Computed values

Crystal & Symmetry & Method & Result & observed \\
\hline
As2TeSe2 & R3m & r2SCAN+rVV10 & bandgap pressure coefficient α$_P$ -40.0 meV/GPa; theoretical hydrostatic deformation potential of the gap (dE_g/dlnV) 1.35 eV; theoretical volume deformation potential of the minimum direct band gap 4.28 eV; bulk modulus −V(∂P/∂V) 33.8 GPa & - \\
rhombohedral Cs$_2$B$_{12}$I$_{12}$ & R$\bar{3}$ & r2SCAN+rVV10 & bandgap pressure coefficient α$_P$ -16.1 meV/GPa; theoretical hydrostatic deformation potential of the gap (dE_g/dlnV) 0.17 eV; theoretical volume deformation potential of the minimum direct band gap 0.02 eV; bulk modulus −V(∂P/∂V) 10.5 GPa & - \\
cotunnite strontium difluoride & - & r²SCAN & bandgap pressure coefficient α$_P$ 96.1 meV/GPa; theoretical hydrostatic deformation potential of the gap (dE_g/dlnV) -7.05 eV; theoretical volume deformation potential of the minimum direct band gap -7.05 eV; bulk modulus −V(∂P/∂V) 73.4 GPa & bulk modulus 74 GPa (powder, diamond-anvil X-ray diffraction) \\
monoclinic CaCrO(PO$_4$) & C2/c & r2SCAN+U & bandgap pressure coefficient α$_P$ 17.4 meV/GPa; theoretical hydrostatic deformation potential of the gap (dE_g/dlnV) -2.18 eV; theoretical volume deformation potential of the minimum direct band gap -1.90 eV; d ln μ/d ln V of the magnetic moment μ 0.14; bulk modulus −V(∂P/∂V) 125 GPa & - \\
cubic BaSrYBiO$_6$ & F$\bar{4}$3m & r²SCAN & bandgap pressure coefficient α$_P$ 70.0 meV/GPa; theoretical hydrostatic deformation potential of the gap (dE_g/dlnV) -9.12 eV; theoretical volume deformation potential of the minimum direct band gap -9.96 eV; bulk modulus −V(∂P/∂V) 130 GPa & - \\
Gd2ZnTiO6 & P21/c & r²SCAN & bandgap pressure coefficient α$_P$ -4.1 meV/GPa; theoretical hydrostatic deformation potential of the gap (dE_g/dlnV) 0.75 eV; theoretical volume deformation potential of the minimum direct band gap 0.75 eV; d ln μ/d ln V of the magnetic moment μ 0.02; bulk modulus −V(∂P/∂V) 183 GPa & - \\
monoclinic lanthanum monosilicate & P2$_1$/c & r²SCAN & bandgap pressure coefficient α$_P$ 7.4 meV/GPa; theoretical hydrostatic deformation potential of the gap (dE_g/dlnV) -0.70 eV; bulk modulus −V(∂P/∂V) 94.6 GPa & - \\
monoclinic SrGeSe$_2$ & C2/c & r2SCAN+rVV10 & bandgap pressure coefficient α$_P$ -85.6 meV/GPa; theoretical hydrostatic deformation potential of the gap (dE_g/dlnV) 3.02 eV; theoretical volume deformation potential of the minimum direct band gap 3.17 eV; bulk modulus −V(∂P/∂V) 35.3 GPa & - \\
monoclinic FeCr$_2$Se$_4$ & C2/m & r²SCAN & bandgap pressure coefficient α$_P$ -33.2 meV/GPa; theoretical hydrostatic deformation potential of the gap (dE_g/dlnV) 2.13 eV; theoretical volume deformation potential of the minimum direct band gap 0.53 eV; d ln μ/d ln V of the magnetic moment μ 0.33; bulk modulus −V(∂P/∂V) 64.3 GPa & - \\
rhombohedral trimanganese tellurate & R$\bar{3}$ & r2SCAN+U & bandgap pressure coefficient α$_P$ 11.8 meV/GPa; theoretical hydrostatic deformation potential of the gap (dE_g/dlnV) -1.53 eV; theoretical volume deformation potential of the minimum direct band gap -1.53 eV; d ln μ/d ln V of the magnetic moment μ 0.08; bulk modulus −V(∂P/∂V) 130 GPa & - \\
cubic TiPdPb & F$\bar{4}$3m & r²SCAN & bandgap pressure coefficient α$_P$ 3.5 meV/GPa; theoretical hydrostatic deformation potential of the gap (dE_g/dlnV) -0.41 eV; theoretical volume deformation potential of the minimum direct band gap -1.84 eV; bulk modulus −V(∂P/∂V) 119 GPa & - \\
C4H6BCrF5N2 & C2/c & r2SCAN+rVV10 & bandgap pressure coefficient α$_P$ -51.6 meV/GPa; theoretical hydrostatic deformation potential of the gap (dE_g/dlnV) 0.69 eV; theoretical volume deformation potential of the minimum direct band gap 0.70 eV; d ln μ/d ln V of the magnetic moment μ 0.03; bulk modulus −V(∂P/∂V) 13.4 GPa & - \\
rhombohedral Cs$_2$KIn$_3$F$_{12}$ & R$\bar{3}$m & r²SCAN & bandgap pressure coefficient α$_P$ 29.9 meV/GPa; theoretical hydrostatic deformation potential of the gap (dE_g/dlnV) -0.67 eV; theoretical volume deformation potential of the minimum direct band gap -0.81 eV; bulk modulus −V(∂P/∂V) 22.4 GPa & - \\
Sr4GeP4 & P-43n & r2SCAN+rVV10 & bandgap pressure coefficient α$_P$ -19.8 meV/GPa; theoretical hydrostatic deformation potential of the gap (dE_g/dlnV) 1.05 eV; theoretical volume deformation potential of the minimum direct band gap 1.05 eV; bulk modulus −V(∂P/∂V) 53.1 GPa & - \\
CeB4O6(OH)2Cl & Cc & r2SCAN+U & bandgap pressure coefficient α$_P$ -1.2 meV/GPa; theoretical hydrostatic deformation potential of the gap (dE_g/dlnV) 0.10 eV; theoretical volume deformation potential of the minimum direct band gap 0.11 eV; d ln μ/d ln V of the magnetic moment μ 0.02; bulk modulus −V(∂P/∂V) 79.5 GPa & - \\
orthorhombic Gd$_3$SbO$_7$ & Cmcm & r²SCAN & bandgap pressure coefficient α$_P$ 27.3 meV/GPa; theoretical hydrostatic deformation potential of the gap (dE_g/dlnV) -4.48 eV; theoretical volume deformation potential of the minimum direct band gap -4.11 eV; d ln μ/d ln V of the magnetic moment μ 0.02; bulk modulus −V(∂P/∂V) 164 GPa & - \\
triclinic C$_{26}$H$_{30}$Cl$_2$F$_2$N$_4$O$_2$Pd & P$\bar{1}$ & r2SCAN+rVV10 & bandgap pressure coefficient α$_P$ -10.8 meV/GPa; theoretical hydrostatic deformation potential of the gap (dE_g/dlnV) 0.13 eV; theoretical volume deformation potential of the minimum direct band gap 0.05 eV; bulk modulus −V(∂P/∂V) 11.8 GPa & - \\
monoclinic SrLaFeRuO$_6$ & Pc & r2SCAN+U & bandgap pressure coefficient α$_P$ -8.0 meV/GPa; theoretical hydrostatic deformation potential of the gap (dE_g/dlnV) 1.42 eV; theoretical volume deformation potential of the minimum direct band gap 1.11 eV; d ln μ/d ln V of the magnetic moment μ 0.14; bulk modulus −V(∂P/∂V) 177 GPa & - \\
Cs4TlSbCl12 & I41/amd & r2SCAN+rVV10 & bandgap pressure coefficient α$_P$ -103 meV/GPa; theoretical hydrostatic deformation potential of the gap (dE_g/dlnV) 1.53 eV; bulk modulus −V(∂P/∂V) 14.8 GPa & - \\
Cs4KLiGa2F12 & R-3m & r²SCAN & bandgap pressure coefficient α$_P$ 162 meV/GPa; theoretical hydrostatic deformation potential of the gap (dE_g/dlnV) -5.81 eV; theoretical volume deformation potential of the minimum direct band gap -5.81 eV; bulk modulus −V(∂P/∂V) 35.9 GPa & - \\
SrCaCu2F8 & I-4 & r²SCAN & bandgap pressure coefficient α$_P$ 31.5 meV/GPa; theoretical hydrostatic deformation potential of the gap (dE_g/dlnV) -2.13 eV; theoretical volume deformation potential of the minimum direct band gap -3.19 eV; d ln μ/d ln V of the magnetic moment μ -0.07; bulk modulus −V(∂P/∂V) 67.5 GPa & - \\
trigonal La$_3$PtGa$_5$O$_{14}$ & P321 & r²SCAN & bandgap pressure coefficient α$_P$ 13.0 meV/GPa; theoretical hydrostatic deformation potential of the gap (dE_g/dlnV) -1.84 eV; theoretical volume deformation potential of the minimum direct band gap -2.04 eV; bulk modulus −V(∂P/∂V) 142 GPa & - \\
BaCu2Si2O7 & Pnma & r²SCAN & bandgap pressure coefficient α$_P$ 5.5 meV/GPa; theoretical hydrostatic deformation potential of the gap (dE_g/dlnV) -0.50 eV; theoretical volume deformation potential of the minimum direct band gap -0.39 eV; d ln μ/d ln V of the magnetic moment μ 0.09; bulk modulus −V(∂P/∂V) 90.0 GPa & - \\
triclinic strontium cobalt tungstate & P$\bar{1}$ & r2SCAN+U & bandgap pressure coefficient α$_P$ -27.5 meV/GPa; theoretical hydrostatic deformation potential of the gap (dE_g/dlnV) 4.11 eV; theoretical volume deformation potential of the minimum direct band gap 3.69 eV; d ln μ/d ln V of the magnetic moment μ 0.00; bulk modulus −V(∂P/∂V) 149 GPa & - \\
monoclinic AgMg(SeO$_3$)$_2$ & C2/m & r²SCAN & bandgap pressure coefficient α$_P$ 9.5 meV/GPa; theoretical hydrostatic deformation potential of the gap (dE_g/dlnV) -0.39 eV; theoretical volume deformation potential of the minimum direct band gap -0.37 eV; d ln μ/d ln V of the magnetic moment μ -0.10; bulk modulus −V(∂P/∂V) 41.0 GPa & - \\
Ba2YFeO5 & P21/c & r2SCAN+U & bandgap pressure coefficient α$_P$ 2.1 meV/GPa; theoretical hydrostatic deformation potential of the gap (dE_g/dlnV) -0.15 eV; theoretical volume deformation potential of the minimum direct band gap -0.55 eV; d ln μ/d ln V of the magnetic moment μ 0.04; bulk modulus −V(∂P/∂V) 73.0 GPa & - \\
tetragonal Ba$_5$PtSe$_4$ & I4/mmm & r2SCAN+rVV10 & bandgap pressure coefficient α$_P$ -13.6 meV/GPa; theoretical hydrostatic deformation potential of the gap (dE_g/dlnV) 0.55 eV; theoretical volume deformation potential of the minimum direct band gap 0.97 eV; bulk modulus −V(∂P/∂V) 40.9 GPa & - \\
monoclinic ScP$_2$O$_7$ & P2$_1$ & r²SCAN & bandgap pressure coefficient α$_P$ 13.4 meV/GPa; theoretical hydrostatic deformation potential of the gap (dE_g/dlnV) -0.65 eV; theoretical volume deformation potential of the minimum direct band gap 0.09 eV; d ln μ/d ln V of the magnetic moment μ 0.08; bulk modulus −V(∂P/∂V) 48.9 GPa & - \\
hexagonal NaSnP & P6$_3$mc & r2SCAN+rVV10 & bandgap pressure coefficient α$_P$ -29.6 meV/GPa; theoretical hydrostatic deformation potential of the gap (dE_g/dlnV) 1.00 eV; theoretical volume deformation potential of the minimum direct band gap -3.72 eV; bulk modulus −V(∂P/∂V) 33.9 GPa & - \\
monoclinic BaZrWN$_4$ & P2$_1$/m & r²SCAN & bandgap pressure coefficient α$_P$ -10.0 meV/GPa; theoretical hydrostatic deformation potential of the gap (dE_g/dlnV) 0.70 eV; theoretical volume deformation potential of the minimum direct band gap 0.49 eV; bulk modulus −V(∂P/∂V) 70.5 GPa & - \\
triclinic Cu$_6$OF$_{11}$ & P1 & r²SCAN & bandgap pressure coefficient α$_P$ -14.8 meV/GPa; theoretical hydrostatic deformation potential of the gap (dE_g/dlnV) 1.36 eV; d ln μ/d ln V of the magnetic moment μ 0.13; bulk modulus −V(∂P/∂V) 91.6 GPa & - \\
tetragonal Cu$_2$FeInTe$_4$ & I$\bar{4}$ & r2SCAN+rVV10 & bandgap pressure coefficient α$_P$ -20.3 meV/GPa; theoretical hydrostatic deformation potential of the gap (dE_g/dlnV) 1.12 eV; d ln μ/d ln V of the magnetic moment μ 0.24; bulk modulus −V(∂P/∂V) 55.1 GPa & - \\